Ga3BP4 (P-43m) by DFT (LDA) (remark: doubtful) => electron effective mass 0.29 m_e
SeI2O6 (C2/c, #15) by r²SCAN+rVV10 => computed least direct gap 2.35 eV
cubic rubidium perchlorate (F-43m, #216) by DFT-HSE06 => computed band gap 7.24 eV
TlGeIBr2 (Cm, #8) by HSE06 with spin-orbit coupling => share of the conduction edge's spins on one axis in HSE06 54 %, spin splitting at the conduction edge in HSE06 101 meV, band gap with spin-orbit coupling in HSE06 0.96 eV, share of the valence edge's spins on one axis in HSE06 54 %, spin splitting at the valence edge in HSE06 3 meV
Mo3WN4 (Cmce, #64) by AM05 (remark: doubtful: the cells may differ in a second way, such as a distortion that only some of them made, so their differences needn't come from the stated change) => formation energy -0.68 eV/atom
Mn3Cu4O8 (P2/m, #10) by DFT-r2SCAN => density 4.96 g/cm³, energy above competing phases 21 meV/atom, cohesive energy 4.60 eV/atom
fcc niobium dihydride by DFT-PBE => highest zone-centre vibration of the computed cell 1334 cm⁻¹, Poisson's ratio (Hill average) 0.306, longitudinal speed of sound in a polycrystal 6.593 km/s, transverse speed of sound in a polycrystal 3.487 km/s, elastic Debye temperature 580.4 K
Fe2AgOF5 (Pmma, #51) by r²SCAN+U => formation energy -2.13 eV/atom
MoVTaC2 (R3m, #160) by DFT-PBEsol => bulk modulus 286 GPa
Ca2BaP2 (P-3m1, #164) by r²SCAN, with polar phonons by Feynman's polaron => mass of the electrons' large polaron 0.823 mₑ
NbHfC2 (I41/amd, #141) by PET-OMAD-S (machine-learned potential) => bulk modulus 253 GPa
SiO2: α-quartz with 3 C added, structure 04e3ec by PBEsol => energy from the start -6.20 eV
MgBe2BP2O8(PO4) (C2) by DFT-HSE06 => computed least direct gap 8.01 eV, density 2.73 g/cm³, energy above competing phases 9 meV/atom
HfO2 (hafnium oxide) (P42/nmc, #137), -1% biaxial strain in the (001) plane by DFT-PBEsol => mean electronic relative permittivity 5.129 [expt.: unstrained HfO2 (phase not stated): electronic permittivity = 4 (from refractive index squared)]
SrTiO3 (strontium titanate) (P4mm, #99) by r²SCAN+D3(BJ)-ATM => mean electronic relative permittivity 5.553, long-wavelength refractive index (mean over directions) 2.357, birefringence (extraordinary less ordinary index) -0.027 [expt.: SrTiO3 (Pm-3m): refractive index = 2.409 (single crystal, at 589 nm); SrTiO3 (cubic perovskite, Pm-3m): electronic permittivity = 5.1 (single crystal, ellipsometry); SrTiO3 (phase not stated): size of the birefringence = 0.001 (single crystal, 99% 18O-substituted, ferroelectric, approximate low-temperature maximum, zero field, rotating analyzer)]
Be9Te6Se2Br2 (Cmm2, #35) by DFT-HSE06 => computed least direct gap 2.89 eV
YbSrSi2P4 (C2, #5) by r²SCAN+rVV10 => volume 21.8 Å³/atom
SnSr3I8 (R-3m, #166) by r²SCAN+rVV10 => static dielectric constant 15.0
AlBN2 (P-4m2), -1% biaxial strain in the (110) plane by DFT-r2SCAN => hole mass (harmonic mean over directions) 0.707 m_e, energy relative to the unstrained cell 2.547 meV/atom, mean in-plane stress, positive in tension -5.061 GPa
HfSeTe, 2D sheet, two layers, parallel, Te over Hf by DFT-PBE => density of states within about 0.2 eV of the Fermi level 0.214 states/eV per atom
Cu2Sc (I4/mmm, #139) by DFT-r2SCAN => resistivity from phonons at 300 K (in the basal plane) 11.97 μΩ cm, resistivity from phonons at 300 K (along c) 14.57 μΩ cm, electron-phonon coupling constant λ 0.226, electrons' mean free path at 300 K 11.74 nm
B2AlP2Sb (P3m1, #156) by PBE0 => computed band gap 1.73 eV
Th2PoTe (Fm-3m) by linear response in PBEsol => electron-phonon coupling λ 0.09
ZnGa2S4 (zinc thiogallate) (P-42m, #111) by DFT-r2SCAN => density 3.81 g/cm³, energy above competing phases 9 meV/atom [expt.: ZnGa2S4 (phase not stated): density = 3.8 g/cm³ (structure assignment uncertain)]
TlLaS2 (R-3m) by r²SCAN+rVV10 => density 5.86 g/cm³, energy above competing phases 8 meV/atom, cohesive energy 4.92 eV/atom
rock-salt beryllium oxide by DFT-r2SCAN => density 3.50 g/cm³, cohesive energy 5.79 eV/atom [expt.: BeO (P63mc): density = 3.01 g/cm³ (theoretical density), cohesive energy = 269 kcal/mol (298 K)]
HgTl2F2 (I4/mmm, #139) by r²SCAN with spin-orbit coupling => band gap with spin-orbit coupling in r2SCAN 2.00 eV
GaP (gallium phosphide) by DFT-PBEsol => hole mass (harmonic mean over directions) 0.206 m_e, highest zone-centre vibration of the computed cell 359.1 cm⁻¹ [expt.: hole mass = 0.6 m_e (weighted average)]
BiYO2Cl2 (P21/m, #11), 4 + 4 superlattice by DFT-PBE (remark: doubtful: it includes the strain energy of another functional's geometry) => formation energy -2.14 eV/atom
breithauptite (nickel antimonide) by DFT-PBEsol => elastic constant C13 90.01 GPa, elastic constant C33 199.6 GPa, elastic constant C44 70.19 GPa, Poisson's ratio (Hill average) 0.309, longitudinal speed of sound in a polycrystal 4.792 km/s, transverse speed of sound in a polycrystal 2.519 km/s
Ti2ZrS6 (P-31m, #162) by optB86b-vdW => computed band gap of a free layer 0.36 eV
RuO2 (ruthenium dioxide) (P42/mnm, #136) by DFT-r2SCAN => density of states within about 0.2 eV of the Fermi level 0.485 states/eV per atom, Drude plasma energy (mean over directions) 3.434 eV, Drude plasma energy (in the basal plane) 3.475 eV, Drude plasma energy (along c) 3.350 eV, resistivity times mean free path, ρλ (mean over directions) 13.86 10⁻¹⁶ Ω m², resistivity times mean free path, ρλ (in the basal plane) 13.57 10⁻¹⁶ Ω m² [expt.: plasma energy = 5.22 eV (Drude term of Drude-Lorentz fit, bulk), plasma energy = 3.16 eV (in the basal plane, for light polarised along a, at 10 K and at room temperature, from optical reflectivity, on a single crystal)]